DFT results

Crystal & Space group & Case & Functional & Remark & Result & measured \\
\hline
lutetium nickel borocarbide & I4/mmm & - & revPBE+D3 & - & longitudinal speed of sound 5.92 km/s; transverse speed of sound 3.01 km/s; Debye temperature 454 K & Debye temperature = 360 K (calorimetric, specific heat) \\
Cr2TeO6 & P42/mnm & (100) surface & r2SCAN+U & - & surface energy 1.69 J/m² & - \\
C16H11F3O & P-1 & - & r2SCAN+rVV10 & - & volume 9.6 Å³ per atom & - \\
heidornite (Na2Ca3B5O18S2H2Cl) & - & silicon incorporated on the boron sublattice, site 8f at 0.17 0.01 0.82 & DD-RSH-CAM & - & transition level above valence band (+1/-1) 7.54 eV; transition level below conduction band (+1/-1) 2.51 eV & - \\
CrVO4-type titanium(III) phosphate & - & - & r2SCAN+U & - & field gradient Vzz (Ti) -4.54 ×10²¹ V/m²; field gradient's asymmetry (Ti) 0.54; quadrupole coupling size (Ti) 27.1 MHz; highest NQR line (Ti) 5.63 MHz; field gradient Vzz (P) 0.60 ×10²¹ V/m²; field gradient's asymmetry (P) 0.97 & - \\
Co2Gd2I & P-6m2 & - & r²SCAN & - & states at the Fermi level 1.01 per eV per atom & - \\
Ta3C2 & P-3m1 & - & r²SCAN & - & mean Bader charge (Ta) 1.34 e; mean Bader charge (C) -2.00 e & - \\
KNaTiF6 & P312 & +2% biaxial strain in the (10-10) plane & PET-OMat-S (machine-learned potential) & - & energy relative to the unstrained cell 1.453 meV/atom; mean in-plane stress, positive in tension 0.656 GPa & - \\
ReLi3O4 & I-42m & - & GW (G0W0 from r2SCAN) & - & theoretical smallest direct gap 2.611 eV & - \\
MnCs2I5Br & I4mm & - & GGA-PBEsol & - & magnetic moment 0.34 μB per atom & - \\
calcium dichromate & P21 & - & r²SCAN & - & strongest infrared line 824 cm-1; strongest infrared line's intensity 1760 km/mol; total infrared intensity 5990 km/mol; highest polar longitudinal frequency 1077 cm-1 & - \\
ULi3N3 & I4mm & - & r²SCAN & - & shear modulus 52 GPa; Young's modulus 128 GPa & - \\
Ag3PtMg4 & P4/mmm & - & r²SCAN & - & permittivity at 633 nm (ε1) -17; permittivity at 633 nm (ε2) 11 & - \\
zinc tetrafluoroborate & C2/c & - & r2SCAN+rVV10 & - & mean Bader basin volume (Zn) 9.3 Å³; mean Bader basin volume (B) 1.0 Å³; mean Bader basin volume (F) 14.1 Å³ & - \\
AgCeSb2 & P4/nmm & - & r2SCAN+rVV10 & - & magnetic moment 0.00 μB per atom & saturation moment per atom = 0.1175 μB (tetragonal, single crystal, 2 K, magnetisation) \\
CdBaO2 & P3121 & on the lattice of BaZnO2 & r2SCAN+D3(BJ) & without LO-TO splitting & highest zone-center phonon 692 cm⁻¹ & - \\
Co3Sn2 & Pnma & - & r²SCAN & - & formation energy 0.10 eV per atom & Co3Sn2 (NiAs type, P63/mmc): formation enthalpy = -56.4 kJ/mol, or -0.117 eV/atom (298 K) \\
Ca2RhSi & Cmcm & - & r²SCAN & - & magnetic moment 0.00 μB per atom & - \\
Ga2Al2GeO8 & C2/m & - & r²SCAN & - & mean Bader charge (Ga) 2.03 e; mean Bader charge (Al) 2.57 e; mean Bader charge (Ge) 2.57 e; mean Bader charge (O) -1.47 e & - \\
perovskite scandium chromite & - & - & r2SCAN+U & - & elastic constant (C44) 80.4 GPa; elastic constant (C55) 131 GPa; elastic constant (C66) 112 GPa & - \\
dysprosium phosphide(100) & Fm-3m & - & r²SCAN & - & surface energy 0.84 J/m² & - \\
MnCoO3 & R-3 & - & r2SCAN+U & - & highest phonon frequency 698 cm-1; mean phonon frequency 398 cm-1; Debye temperature of the mean phonon frequency 763 K; widest phonon gap 53 cm-1; zero point energy 73.9 meV/atom; isochoric specific heat at 298 K 0.562 J/(g K) & - \\
W3Nb & Fm-3m & - & r²SCAN & - & phonon-limited resistivity at 300 K along the best direction in r2SCAN 4.67 μΩ cm; ratio of the highest to the lowest resistivity by direction in r2SCAN 1.00; phonon-limited resistivity at 77 K by Ziman's formula in r2SCAN 0.59 μΩ cm; rise of the phonon-limited resistivity with temperature at 300 K in r2SCAN 0.373 % per K; Drude lifetime of the electrons at 300 K in r2SCAN 19.9 fs; plasma energy in r2SCAN 7.25 eV & - \\
VCo2Ge & Fm-3m & - & r²SCAN & - & volume 11.7 Å³ per atom & - \\